First-principles data

With r2SCAN + spin-orbit coupling, we obtain for electron carriers in MgBi₄O₈ (space group P1̄, no. 2) (remark: The undoped crystal's own electrons and holes change the coefficient by 10 μV/K or more up to 10¹⁸ per cm³ at 900 K, and the second set's often at heavier doping and lower temperature too. Those values hang on the gap, and on giving electrons and holes the same relaxation time. r2SCAN usually makes a gap too narrow. HSE06 gives these bands a gap of 1.68 eV) a maximum power factor divided by relaxation time at 300 K of 8.8 ×10¹⁰ W/(m K² s), a maximum power factor divided by relaxation time at 600 K of 20 ×10¹⁰ W/(m K² s) and a maximum power factor divided by relaxation time at 900 K of 28 ×10¹⁰ W/(m K² s).

Calculations on SnRbCsSiTe₄ (space group P2₁/c, no. 14) with HSE06 yield a calculated band gap of 1.95 eV.

With r2SCAN, we obtain for PuRbSbO₆ (space group Imma, no. 74) a ΔE_f of -2.13 eV/atom.

Calculations on WRu3 (space group Pmm2) with r2SCAN yield an occupation n_5d per W atom of 4.8, a DOS-weighted average of E − E_F over occupied W 5d states of -2.96 eV, an occupation n_4d per Ru atom of 7.2 and a DOS-weighted average of E − E_F over occupied Ru 4d states of -2.93 eV.

Calculations on ZnCd₅SeS₃Te₂ (space group Cm, no. 8) (-3% biaxial strain in (010), no Poisson relaxation) with HSE06 (remark: without LO-TO splitting) yield a top zone-centre optical mode of 315 cm-1.

Calculations on ErFeO₃ (erbium orthoferrite) (space group Pnma, no. 62) with revPBE yield a ΔE_f of -2.29 eV/atom. In experiments on it, the formation enthalpy is -1397 kJ/mol (compiled experimental thermochemistry).

Calculations on YTaGe (space group I4/mmm) with r2SCAN yield an electronic DOS at the Fermi energy of 0.54 per eV per atom.

Calculations on K2PdBr4 (space group P4/mmm) with r2SCAN+rVV10 yield a size of the Br NMR quadrupolar coupling C_Q of 271 MHz and a highest ν_NQR(Br) of 136 MHz.